Simulation summary

RbRh3Pb2 (P6/mmm) was studied in r²SCAN, where its volume equals 22 Å³ per atom.
Within HSE, K3OI (Pm-3m) is found to have a calculated band gap of 2.3 eV.
M-fergusonite praseodymium niobate was studied in r²SCAN, where its shear modulus equals 40 GPa and its Young's modulus equals 108 GPa.
Within r²SCAN, Li2CuAlAs2 (P-4m2) is found to have a formation energy of -0.6 eV per atom.
K4CdP2 (R-3m) was studied in r²SCAN, where its calculated least direct gap equals 1.26 eV.
KCu4As2 (R-3m) was studied in PBEsol, from the Fermi surface, where its mean plasma frequency equals 4.06 eV.
Within HSE, YCuMgSeS2 (Cmcm) is found to have a calculated least direct gap of 2.02 eV, a density of 4.53 g/cm³ and an energy above competing phases of 94 meV/atom.
Within r²SCAN, Na11Te4F3 (I-4m2) is found to have a density of 3.42 g/cm³ and a cohesive energy of 3.02 eV/atom.
Within HSE, LiLu(CN2)2 (C2/m) is found to have a calculated band gap of 4.4 eV.
In2ZrI6 (I4/m) was studied in optB86b-vdW, where its density equals 5.17 g/cm³ and its energy above competing phases equals 26 meV/atom.
Within GW (G0W0@PBE), Li4Cl3Br (C2/m) (+2.4% biaxial strain in the (010) plane) is found to have a calculated band gap of 7.8 eV.
FeCrF6 (R-3) (start: r²SCAN) was studied in G0W0@r2SCAN, where its band gap by G0W0 from r2SCAN equals 3.73 eV, its least direct gap within one spin by G0W0 from r2SCAN equals 3.76 eV, its splitting of the conduction edge between the spins by G0W0 from r2SCAN equals 2.32 eV and its splitting of the valence edge between the spins by G0W0 from r2SCAN equals 1.65 eV.
Mn3Ti3O8 (P21/c) was studied in r2SCAN+U, where its largest atomic moment equals 4.19 μB, its magnetisation equals 0.00 T and its lead of parallel spins over the best other order equals -43 meV per magnetic atom.
Si–45% Ge alloy with boron doping of 10^19.87 cm⁻³, grown at 900 °C under a hydrogen partial pressure of 10^0 bar and post-annealed at 625 °C was studied in r2SCAN, where its log10 of the holes per cm³ equals 19.87 and its supersaturation equals 0.183 eV.
Within r²SCAN, Li4IrO5 (I4/m) is found to have a largest atomic moment of 1.01 μB, a magnetisation of 0.00 T and a lead of parallel spins over the best other order of -122 meV per magnetic atom.
Within r²SCAN, CsCl-type LiAg (Pm-3m) (remark: doubtful) is found to have a mean Fermi velocity of 9.470 10⁵ m/s.
NiAs-type CrSe (P63/mmc) was studied in r²SCAN, where its density equals 5.65 g/cm³, its energy above competing phases equals 38 meV/atom, its cohesive energy equals 3.69 eV/atom and its states at Fermi level equals 0.31 per eV per atom. Experimentally, it has a density of 6.1 g/cm³ (hexagonal, 298 K).
Within r²SCAN, yttrium dicarbide (Cmcm) is found to have a calculated band gap of 0.0 eV. In experiments on YC2 (I4/mmm), the band gap is 0 eV (a metal, no gap).
Ti2NbB6 (R-3m) was studied in PET-OMAD-S (machine-learned potential), where its volume equals 9 Å³ per atom.
RbFeF3 (C2/c) was studied in r2SCAN+U, where its density equals 3.93 g/cm³ and its energy above competing phases equals 95 meV/atom.
The Cd_Al defect in AlBN2 (Cm) (Cd doping level: 25%) was studied in optB88-vdW, where its calculated widest gap near the Fermi level equals 2.179 eV and its calculated gap between filled and empty levels equals 0.000 eV.
NaBeP (P63/mmc) was studied in r²SCAN, where its electronic permittivity by r2SCAN equals 6.56.
Within r²SCAN, Ac7CoN2 (P-3m1) is found to have a volume of 34 Å³ per atom.
Within r2SCAN+rVV10, NaSbSe2 (Pc) is found to have a net magnetic moment of 0.0 μB per atom.
Within r2SCAN+U, manganese(III) fluoride (C2221) is found to have a density of 3.96 g/cm³ and an energy above competing phases of 30 meV/atom. As measured, MnF3 (triclinic, distorted rhombohedral, P-1) has a density of 3.66 g/cm³ (powder, X-ray diffraction).
Within r²SCAN, LiCu2Ge (Fm-3m) is found to have a density of states within about 0.2 eV of the Fermi level of 0.226 states/eV per atom and a mean Fermi velocity of 11.05 10⁵ m/s.
Within WC, ordered In0.5Ga0.5P (R-3m) is found to have a calculated band gap of 0.0 eV. Experimentally, In0.5Ga0.5P (alloy, F-43m) has a band gap of 1.9 eV (295 K).
BaPd2Al2 (I4/mmm) was studied in GGA-PBEsol, where its formation energy equals -0.7 eV per atom.
Within r²SCAN, RhPb6 (P4/mmm) is found to have a formation energy of 0.0 eV per atom.
γ-GaSe (R3m) was studied in r2SCAN+rVV10 with independent particles and HSE06's gap, where absorption reaches 1 per μm, where its photon energy at which absorption reaches 1 per μm equals 2.10 eV.
Within PET-MAD-S 1.6 (machine-learned potential), CdZnSe2 (P-4m2) is found to have a formation energy of -0.8 eV per atom.
cubic cadmium sulfide (F-43m) was studied in r2SCAN+D4, where its energy relative to the wurtzite structure equals 2.28 meV/atom.